Calculated properties

[optB88-vdW] ordered ScSe0.75S0.25 (Pm-3m): electronic DOS in a window of about ±0.4 eV centered on the Fermi energy = 0.567 states/eV per atom
[LDA] AlB2-type B2Mg: electronic DOS in a window of about ±0.4 eV centered on the Fermi energy = 0.235 states/eV per atom
[r2SCAN] C3Ta2Zr (Pmmn), N-on-C substitution (next to 2 Ta and 4 Zr), x_N = 16.7%: electronic DOS in a window of about ±0.4 eV centered on the Fermi energy = 0.279 states/eV per atom
[PBEsol] Zr3TaAl2C2 (P3m1), B substituting for C (next to 6 Zr), 1 in 8: electronic DOS in a window of about ±0.4 eV centered on the Fermi energy = 0.417 states/eV per atom
[PBE] Sn (Cmce): electronic DOS in a window of about ±0.4 eV centered on the Fermi energy = 0.509 states/eV per atom
[r2SCAN] CSi (Cm), neutral Si vacancy (site 5 of 5), 30 atoms/cell (remark: doubtful): electronic DOS in a window of about ±0.4 eV centered on the Fermi energy = 0.068 states/eV per atom
[PBE] Fe4MnTa (P-6m2): electronic DOS in a window of about ±0.4 eV centered on the Fermi energy = 1.079 states/eV per atom, near-EF spin polarization = 1.98 %, largest local magnetic moment (spin contribution) = 3.141 μ_B
[PBE+D3(BJ)] PbSiSn2 (R3m): electronic DOS in a window of about ±0.4 eV centered on the Fermi energy = 0.186 states/eV per atom
[LDA] Be (P63/mmc): electronic DOS in a window of about ±0.4 eV centered on the Fermi energy = 0.059 states/eV per atom
[RPBE] HfNb5N6 (C2/m): electronic DOS in a window of about ±0.4 eV centered on the Fermi energy = 0.360 states/eV per atom
[PBEsol] Te2Zr (P-3m1), biaxially strained by -0.75% in the (0001) plane: electronic DOS in a window of about ±0.4 eV centered on the Fermi energy = 0.368 states/eV per atom
[PBE] AlCMn3 (Pm-3m), B-on-C substitution, x_B = 25%: electronic DOS in a window of about ±0.4 eV centered on the Fermi energy = 0.840 states/eV per atom, near-EF spin polarization = -31.27 %, total spin magnetic moment of the cell = 16.17 μ_B, largest local magnetic moment (spin contribution) = 1.309 μ_B
[LDA] C2Ge4Si3Sn3 (Pmm2), under biaxial strain of +2% in the (100) plane: electronic DOS in a window of about ±0.4 eV centered on the Fermi energy = 0.172 states/eV per atom
[PBEsol] C2HfTa (P4/nmm), 2/2 superlattice: electronic DOS in a window of about ±0.4 eV centered on the Fermi energy = 0.265 states/eV per atom, Voigt–Reuss–Hill shear modulus = 217.0 GPa, polycrystalline Young's modulus (Hill) = 522.7 GPa, polycrystalline Poisson's ratio ν (Hill average) = 0.205, polycrystalline P-wave velocity = 6.504 km/s, vt (polycrystal) = 3.964 km/s; vs expt.: C2HfTa (alloy, Fm-3m): Young's modulus 523.8 GPa
[PBE+D3(BJ)] W3MoS4Te4 (Pm), neutral W vacancy (next to 2 Mo, 1 S and 5 Te), 24-atom cell (remark: doubtful): electronic DOS in a window of about ±0.4 eV centered on the Fermi energy = 0.394 states/eV per atom
[r2SCAN] hexagonal ReB2 (P63/mmc), W substituting for Re, 1 in 8: electronic DOS in a window of about ±0.4 eV centered on the Fermi energy = 0.212 states/eV per atom
[revPBE] L12 AuCu3 (Pm-3m): electronic DOS in a window of about ±0.4 eV centered on the Fermi energy = 0.277 states/eV per atom
[PBE] TaMoN2 (P-6m2), Nb substituting for Ta, 1 in 9: electronic DOS in a window of about ±0.4 eV centered on the Fermi energy = 0.427 states/eV per atom
[AM05] O4TiW (Pmmm): electronic DOS in a window of about ±0.4 eV centered on the Fermi energy = 0.466 states/eV per atom
[PBEsol] B4Ce2Pt3Ru3 (P6/mmm) (remark: doubtful): electronic DOS in a window of about ±0.4 eV centered on the Fermi energy = 0.969 states/eV per atom, near-EF spin polarization = 21.02 %, largest local magnetic moment (spin contribution) = 0.340 μ_B
[PBEsol] Ni3PdSi4 (Pm), Fe-on-Ni substitution (site 3 of 3), sublattice concentration 1/12: electronic DOS in a window of about ±0.4 eV centered on the Fermi energy = 0.295 states/eV per atom
[optB88-vdW] CoNiSi4 (R-3m), Pt-on-Ni substitution, sublattice concentration 1/4: electronic DOS in a window of about ±0.4 eV centered on the Fermi energy = 0.204 states/eV per atom
[PBEsol] Os (P63/mmc): electronic DOS in a window of about ±0.4 eV centered on the Fermi energy = 0.597 states/eV per atom, intraband plasma frequency ωp (isotropic average) = 8.559 eV, intraband plasma frequency ωp (E ∥ ab) = 8.060 eV, c-axis Drude plasma frequency = 9.480 eV, ρ × λ (directional average) = 5.509 10⁻¹⁶ Ω m², ρλ figure of merit for basal-plane transport = 6.396 10⁻¹⁶ Ω m²
[PBEsol] L12 MnZn3, ↑↓↑↓ spin stacking of (111) planes: electronic DOS in a window of about ±0.4 eV centered on the Fermi energy = 0.703 states/eV per atom, largest local magnetic moment (spin contribution) = 2.756 μ_B; vs expt.: MnZn3 (α): ordered moment 2.5 μB (for Mn, neutron diffraction)
[LDA] Au2PbP2 (Cmcm), neutral Au-on-Pb antisite, 30-atom cell: electronic DOS in a window of about ±0.4 eV centered on the Fermi energy = 0.307 states/eV per atom
[PBE] GeSiCSn (R3m), neutral Sn-on-Ge antisite, under -2% of biaxial strain in the (0001) plane (on the ordered crystal's own axes), 28-atom cell: electronic DOS in a window of about ±0.4 eV centered on the Fermi energy = 0.099 states/eV per atom
[BLYP] Au2RhSc3 (P-3m1): electronic DOS in a window of about ±0.4 eV centered on the Fermi energy = 0.707 states/eV per atom
[PBEsol] N3Ta2V (P-6) (remark: doubtful): electronic DOS in a window of about ±0.4 eV centered on the Fermi energy = 0.205 states/eV per atom
[LDA] AlB2-type B2Nb (P6/mmm): electronic DOS in a window of about ±0.4 eV centered on the Fermi energy = 0.334 states/eV per atom
[PBE] Pt3PdSi4 (Pm), under +1.5% of biaxial strain in the (010) plane (on the ordered crystal's own axes): electronic DOS in a window of about ±0.4 eV centered on the Fermi energy = 0.254 states/eV per atom
[PBEsol] ordered SnSb0.25As0.75 (Pm-3m) (remark: doubtful): electronic DOS in a window of about ±0.4 eV centered on the Fermi energy = 0.382 states/eV per atom, Voigt–Reuss–Hill shear modulus = 33.78 GPa, polycrystalline Young's modulus (Hill) = 87.30 GPa, polycrystalline Poisson's ratio ν (Hill average) = 0.292, polycrystalline P-wave velocity = 4.079 km/s, vt (polycrystal) = 2.210 km/s
[PBEsol] Al3Cu (Pm-3m): electronic DOS in a window of about ±0.4 eV centered on the Fermi energy = 0.358 states/eV per atom, Voigt–Reuss–Hill shear modulus = 39.45 GPa, polycrystalline Young's modulus (Hill) = 104.6 GPa, Γ-point frequency of the computational cell's topmost phonon branch = 339.3 cm^-1, polycrystalline Poisson's ratio ν (Hill average) = 0.326, polycrystalline P-wave velocity = 6.132 km/s